First-principles data

a (102)-oriented tetragonal InSn$_2$I$_5$ surface (I4/mcm) was studied in r2SCAN+rVV10, where its surface energy equals 0.18 J/m2. Within DFT-r2SCAN, CaMg5Sn6 (Immm) is found to have a mean Bader charge (Ca) of 1.29 e, a mean Bader charge (Mg) of 1.45 e and a mean Bader charge (Sn) of -1.42 e. A neutral Si interstitial in Zr5TaSi4 (P4/m) (30-atom cell, from the pure elements) was studied in DFT-r2SCAN, where its defect formation energy equals 0.60 eV. In the lab, Sr3Fe2O7 (P4/mmm) shows a volume of 12.60 Å³/atom (diffraction). Ruddlesden-Popper Sr$_3$Fe$_2$O$_7$ was studied in r2SCAN+U, where its volume equals 12.4 Å³/atom. Within DFT-HSE06, the (11-20) surface of AlBN2 (R3m) (8.5 Å film) is found to have a calculated smallest direct gap of 3.852 eV. Within DFT-r2SCAN, monoclinic Ca$_2$RhF$_8$ (C2/m) is found to have a shear modulus of 26.6 GPa, a Young's modulus of 71.1 GPa, a Poisson ratio of 0.34, a density of 3.77 g/cm³, a hydrostatic bulk modulus of 71.4 GPa and a universal anisotropy index of 5.5. Within DFT-r2SCAN, Li2HfTiIr2Ge2 (P-4m2) is found to have a volume of 14.4 Å³/atom. Within r2SCAN+rVV10, tetragonal Y$_2$ZrSb$_3$ (I4/mmm) is found to have an electrons per atom (filled shells, Y 4d) of 2.1, an electrons per atom (filled shells, Zr 4d) of 2.9, a band centre from the Fermi level (filled shells, Zr 4d) of -2.70 eV, an electrons per atom (filled shells, Sb 5s) of 1.5, a band centre from the Fermi level (filled shells, Sb 5s) of -9.78 eV and an electrons per atom (filled shells, Sb 5p) of 3.8. HfZr3N (Pm-3m) was studied in DFT-r2SCAN, where its mean Bader charge (Hf) equals -0.55 e, its mean Bader charge (Zr) equals 0.86 e and its mean Bader charge (N) equals -2.02 e. triclinic CuMnO$_3$ (P1) was studied in r2SCAN+U, where its density equals 5.94 g/cm³ and its energy above competing phases equals 82 meV/atom. orthorhombic SrCa$_6$Mg (Amm2) was studied in DFT-r2SCAN, where its volume equals 41.8 Å³/atom. Within perturbation theory (r2SCAN), Mg5ZnSb4 (P3m1) (temperature: 300, bands: hse06, carriers: electrons, doping: 19) is found to have an electronic permittivity, as AMSET was given it of 13.0. In the lab, Al0.2In0.8P (P63mc) shows a band gap of 1.8 eV (nanostructure, 300 K, broad cathodoluminescence peak assigned to the shell). Within DFT (LDA), In4AlP5 (R3m) is found to have a calculated band gap of 0.72 eV. orthorhombic Pd$_2$PtZn$_4$ (Cmmm) was studied in DFT-r2SCAN, where its volume equals 15.3 Å³/atom. Within DFT-r2SCAN, the (107) surface of Mn2Al (I4/mmm) is found to have a work function of 4.08 eV. Within DFT-r2SCAN, monoclinic ZnP$_2$S$_6$ (C2/c) is found to have an isochoric specific heat at 298 K of 0.594 J/(g K).